DFT results

A two-dimensional crystal of GaGeSe in No. 166 (1L) was studied in HSE06+D3, where its calculated electronic band gap equals 1.36 eV.
Within DFT-HSE06, (CO2)2(SO3) in C2 is found to have a calculated electronic band gap of 6.12 eV.
Within DFT-r2SCAN, Pd₃SiSr₃ in No. 12 is found to have a calculated electronic band gap of 0.00 eV.
Li2SnTeO6 in Pnn2 was studied in DFT-HSE06, where its calculated electronic band gap equals 4.21 eV. Experimentally, Li2SnTeO6 (Pnn2) has a band gap of 4.0 eV.
Within DFT-PBEsol, Cd₄PbS₃Te₂ in No. 8 is found to have a calculated electronic band gap of 1.16 eV.
Within DFT-r2SCAN, YScGaSbO7 in Ima2 is found to have a calculated electronic band gap of 3.58 eV.
SiB6 in Pm-3m was studied in DFT (LDA), where its calculated electronic band gap equals 0.15 eV. As measured, SiB6 (Pnnm) has a band gap of 0.5 eV (approximate).
Within DFT-HSE06, Cs4KH3F2 in Immm is found to have a calculated electronic band gap of 3.83 eV.
Cd5SSe3Te in R3m was studied in DFT-HSE06, where its calculated electronic band gap equals 0.80 eV.
Within DFT-HSE06, AsB₅P₂Sb₂ in No. 1 (ordered, space group P1, 44% unlike pairs) is found to have a calculated electronic band gap of 1.51 eV.
GaMn₆Sn₅Zr in No. 187 was studied in HSE12s, where its calculated electronic band gap equals 0.00 eV.
Within DFT-HSE06, F₁₁Ga₃N₂O₂ in No. 14 is found to have a calculated electronic band gap of 5.35 eV.
Within GW (G0W0@r2SCAN), alpha-V2O5 in Pmmn is found to have a calculated electronic band gap of 3.38 eV. As measured, it has a band gap of 2.34 eV.
Within SOGGA, the (001) surface of Rh4Co in C2/m (16.8 Å film) is found to have a calculated electronic band gap of 0.00 eV.
Within DFT-HSE06, Mn₂S₄Si olivine is found to have a calculated electronic band gap of 2.52 eV.
Mg2CuGe2 in C2/m was studied in DFT-r2SCAN, where its calculated electronic band gap equals 0.00 eV.
RhCuSi in Pnma was studied in DFT-r2SCAN, where its calculated electronic band gap equals 0.00 eV.
Within DFT-HSE06, Ba7Nb3O15 in P1 is found to have a calculated electronic band gap of 2.21 eV.
Within DFT-HSE06, KIn2NpI6 in R3 is found to have a calculated electronic band gap of 2.90 eV.
Within HSEsol, WP₂ (tungsten diphosphide) in No. 12 (uniaxially strained by +3% along [100]) is found to have a calculated electronic band gap of 0.00 eV. In the lab, unstrained WP2 (Cmc21) shows a band gap of 0 eV (a metal, no gap).
Within DFT-r2SCAN, SrAg3Ga3 in R-3m is found to have a calculated electronic band gap of 0.00 eV.
Within DFT-HSE06, Br₆Cs₂GaNp in No. 12 is found to have a calculated electronic band gap of 3.29 eV.
cubic double perovskite Ba₂O₆ScTa was studied in GW (G0W0@r2SCAN), where its calculated electronic band gap equals 5.21 eV. Experimentally, it has a band gap of 4.66 eV (powder, diffuse reflectance).
BGa₂P₃ in No. 156 (uniaxially strained by -2.4% along [0001]) was studied in evGW0@r2SCAN, where its calculated electronic band gap equals 1.73 eV.